Computed values

| Formula | Symmetry | System | Method | Remark | Total magnetic moment per atom [μB/atom] | expt. |
|---|---|---|---|---|---|---|
| Y2FeAu | P4/mmm | - | r²SCAN+SOC | doubtful | 0.34 | - |
| Nb2Co3NiSi4 | P-4m2, tetragonal | - | vdW-DF-cx | - | 0.01 | - |
| MnPd5As | P4/mmm, tetragonal | 120° spin-spiral state | DFT (LDA) | - | 0.00 | - |
| CrCo3Ir12 | P4/mmm, tetragonal | - | DFT (r2SCAN) | - | 0.09 | - |
| SrMn2As2 | P-3m1, trigonal | - | BEEF-vdW | in its own antiferromagnetic order | 0.00 | - |
| Cr2Zn2Al7 | C2/m, monoclinic | - | DFT (r2SCAN) | - | 0.00 | - |
| CoNi2Zn | I4/mmm | - | DFT (r2SCAN) | - | 0.70 | - |
| Sr3Y2P4 | Cmcm, orthorhombic | - | DFT (r2SCAN) | - | 0.00 | - |
| Y2Co3AlGe4 | P-4m2, tetragonal | - | DFT (r2SCAN) | - | 0.13 | - |
| ordered FeSCl0.5I0.5 | Pmm2, orthorhombic | - | rev-vdW-DF2 | - | 0.31 | - |
| IrO2 (iridium oxide) | Pa-3, cubic | - | DFT (r2SCAN) | - | 0.21 | - |
| Rb2LiCrI6 | P-3m1, trigonal | - | r²SCAN+SOC | - | 0.30 | - |
| CdI2-type titanium ditelluride | - | - | r²SCAN+D4 | - | 0.00 | - |
| Co5Si3 | P63/mcm, hexagonal | - | DFT (r2SCAN) | - | 0.59 | - |
| FeGaPb | F-43m, cubic | - | LDA (VWN) | not the ground state | 0.63 | - |
| MnCo2Al | Fm-3m | -0.75% biaxial strain in the (001) plane | TASK | - | 1.25 | unstrained MnCo2Al (Fm-3m): saturation moment per atom 0.99 μB (polycrystal, 5 K, SQUID magnetometry) |
| Sr2CuP2O8 | C2/m | - | DFT (LDA) | - | 0.02 | - |
| C3H8S2 | P21/c | - | r²SCAN+D4 | - | 0.00 | - |
| orthorhombic lithium hexafluorovanadate(III) | - | - | r²SCAN+U | - | 0.20 | - |
| Cr2Te3 (chromium(III) telluride) | P-31c, trigonal | - | DFT (r2SCAN) | - | 1.21 | net moment 0.8 μB/atom (from magnetisation measurements) |
| Ti3MnPd4 | P4/mmm, tetragonal | (110) surface, slab thickness = 6.5 Å | DFT-PBEsol | - | 0.14 | - |
| Ca3ZnCoO6 | R-3c, rhombohedral | - | r²SCAN+U | - | 0.09 | - |
| Fe4ZnGaN2 | P-6m2, hexagonal | - | MS0 | - | 0.94 | - |
| Y3Ge2 | P4/mbm, tetragonal | - | optB86b-vdW | - | 0.00 | - |
| SnSiSe3 | Ibam, orthorhombic | - | rev-vdW-DF2 | - | 0.00 | - |
| ScTi4N5 | R-3m | - | DFT (r2SCAN) | - | 0.00 | - |
| Na3Nb3MoTe8 | P63/mmc, hexagonal | - | r²SCAN+rVV10 | - | 0.00 | - |
| CePt2GeSi | P4/nmm, tetragonal | - | DFT (r2SCAN) | - | 0.00 | - |
| WPt2 | P63/mmc, hexagonal | - | DFT (r2SCAN) | - | 0.00 | - |
| Mn3PbGe2 | P6/mmm, hexagonal | - | DFT (LDA) | - | 0.90 | - |
| V (vanadium) | Im-3m, cubic | - | BEEF-vdW | - | 0.00 | - |
| Hf3VC2As2 | P3m1, trigonal | - | DFT (r2SCAN) | - | 0.00 | - |